Calculations on AuSeBr (Pnma) with r2SCAN+rVV10 yield an average Bader volume of Au of 21.5 Å3, an average Bader volume of Se of 24.5 Å3 and an average Bader volume of Br of 31.6 Å3.

With r2SCAN meta-GGA, we obtain for PbCu4(AsO4)3 (P-1) a shear modulus μ of 37.0 GPa, a Young's modulus of elasticity of 96.4 GPa, a transverse contraction ratio of 0.30, a ρ of 5.85 g/cm3, a bulk modulus (K) of 76.1 GPa and a universal elastic anisotropy index of 0.84.

With r2SCAN meta-GGA, we obtain for W31Mo (Fm-3m) a magnetic moment of 0.00 μB per atom.

Calculations on amorphous Ga2Zr2O7 on InGaAs2 with dielectric-dependent PBE0 (remark: a learned potential made the glass; this method failed its lab check) yield a computed Eg (insulator) of 5.648 eV.

With r2SCAN+rVV10, we obtain for Y5Ru2Te2 (Cmce) a Fermi-level density of states g(EF) in the presence of SOC of 0.41 per eV per atom.

Calculations on SmMoO3 (Cmcm) with r2SCAN+U (remark: without scattering by spins) yield a lattice thermal conductivity along the a axis at room temperature from the Boltzmann transport equation with r2SCAN+U of 14.70 W m-1 K-1, a lattice thermal conductivity along the b axis at room temperature (BTE, r2SCAN+U) of 10.57 W m-1 K-1, a lattice thermal conductivity along the c axis at room temperature (BTE, r2SCAN+U) of 11.92 W m-1 K-1, a lattice thermal conductivity along the most conductive direction at room temperature (BTE, r2SCAN+U) of 14.70 W m-1 K-1 and a r2SCAN+U BTE mean phonon thermal conductivity at room temperature neglecting phonon-isotope scattering of 12.89 W m-1 K-1.

In the lab, WRh3 (P63/mmc) shows a volume of 14.00 Å³/atom (diffraction). With DFT (PBEsol), we obtain for WRh3 (P63/mmc) an atomic volume of 13.9 Å³/atom.

Calculations on Ca2Pd2Sn (C2/c) with r2SCAN meta-GGA yield a principal component of the electric field gradient at the calcium site of 2.12 ×10²¹ V/m², an asymmetry parameter of the electric field gradient at Ca of 0.80, a size of the Ca NMR quadrupolar coupling CQ of 2.09 MHz, a maximum calcium nuclear quadrupole resonance (NQR) frequency of 0.418 MHz, a principal component of the electric field gradient at the palladium site of 11.7 ×10²¹ V/m² and an asymmetry parameter of the electric field gradient at Pd of 0.48.